{"formula": "melt-quenched amorphous Hf₀.₇₇Al₀.₂₃O₁.₄₁₈N₀.₃₁₁", "xc": "r2SCAN", "remark": "a learned potential made the glass", "ε(0)": 19.3}
{"formula": "orthorhombic YScO₃(100)/orthorhombic HfGeTe₄(010)", "xc": "r2SCAN+rVV10 with HSE06 band edges", "Ev(YScO₃) - Ev(HfGeTe₄) [eV]": -2.74, "Ec(YScO₃) - Ec(HfGeTe₄) [eV]": 2.91}
{"formula": "tetragonal MnPtAuZn", "sg": "P4mm", "xc": "r2SCAN", "maximum spin moment within an atomic sphere [μB]": 4.06}
{"formula": "tetragonal Sc₃CuIn₂", "sg": "P4/mmm", "xc": "r2SCAN", "free-carrier plasma frequency [eV]": 3.40, "vF,rms [×10⁵ m/s]": 4.23, "product of electrical resistivity ρ and carrier mean free path λ [×10⁻¹⁶ Ω m²]": 19.1, "ħω_p,min [eV]": 1.65, "Drude plasma energy (maximum over directions) [eV]": 3.99, "product of resistivity and electron mean free path along the most favourable axis [×10⁻¹⁶ Ω m²]": 14.0}
{"formula": "trigonal KAl₃Si₂F₁₈", "sg": "P-3m1", "xc": "r2SCAN", "shear modulus of elasticity [GPa]": 23, "Young's modulus [GPa]": 54}
{"formula": "C8H12O2", "sg": "P21", "xc": "r2SCAN+rVV10", "Pugh's ratio B/G": 2.13, "P-wave velocity VP [km s⁻¹]": 3.98, "transverse sound velocity [km s⁻¹]": 2.14, "Debye sound velocity vD [km s⁻¹]": 2.39, "T_Debye [K]": 356, "minimum lattice contribution to the thermal conductivity [W/m·K]": 1.1}
{"formula": "orthorhombic Cu₂FeSbO₆", "sg": "Ibca", "xc": "r2SCAN+U", "energy above the convex hull [meV/atom]": 28, "density [g/cc]": 6.06, "ΔEf with SOC [eV per atom]": -1.309}
{"formula": "orthorhombic strontium zirconium selenide", "sg": "Pnma", "xc": "HSE06", "theoretical E_gap [eV]": 0.90}
{"formula": "triclinic zinc citrate dihydrate", "sg": "P-1", "case": "CB electrons", "xc": "HSE06 + spin-orbit coupling", "remark": "The electrons are so heavy that they may hop rather than move in bands, which the calculation assumes", "S (600 K, doping 1e+18 cm⁻³) [μV K⁻¹]": -771, "S (600 K, doping 1e+19 cm⁻³) [μV K⁻¹]": -572, "S (600 K, doping 1e+20 cm⁻³) [μV K⁻¹]": -373, "S (600 K, doping 1e+21 cm⁻³) [μV K⁻¹]": -172}
{"formula": "Fe4Os", "sg": "Fmmm", "xc": "r2SCAN", "average volume per atom [Å³ per atom]": 12.5}
{"formula": "fcc lead(110)", "case": "half a layer of Pb termination above Pb", "xc": "r2SCAN", "vertical relaxation of surface lead (negative towards the centre of the slab) [angstrom]": -0.30}
{"formula": "tetragonal Ti₂CuAs₃", "sg": "P-4m2", "xc": "r2SCAN", "interband ε2 at 0.5 eV": 22, "interband ε2 at 0.75 eV": 34, "interband ε2 at 1 eV": 32, "interband ε2 at 1.25 eV": 22, "interband ε2 at 1.5 eV": 20, "interband ε2 at 2 eV": 19}
{"formula": "orthorhombic potassium hexafluorozirconate", "sg": "Cmcm", "xc": "r2SCAN", "effective mass of electrons [m0]": 32.00}
{"formula": "tetragonal Ru₂CoNiAl₄", "sg": "P4mm", "xc": "PBEsol", "B0 [GPa]": 198}
{"formula": "rhombohedral calcium metagermanate", "sg": "R-3", "xc": "r2SCAN", "shear modulus of elasticity [GPa]": 71.0, "Young's modulus [GPa]": 185, "transverse contraction ratio": 0.31, "density [g/cc]": 4.61, "bulk modulus under hydrostatic loading [GPa]": 156, "universal elastic anisotropy index": 1.1, "experiment": "CaGeO3 (Pnma): shear modulus = 109.5 GPa (ultrasonic interferometry with synchrotron X-rays); CaGeO3 (perovskite): bulk modulus = 198 GPa (adiabatic aggregate value); CaGeO3 (perovskite, Pnma): density = 5.17 g/cm³"}
{"formula": "orthorhombic Y₆PtSe₄", "sg": "Cmcm", "xc": "r2SCAN", "worst-axis resistivity scaling figure of merit ρ0 × λ [×10⁻¹⁶ Ω m²]": 50.8}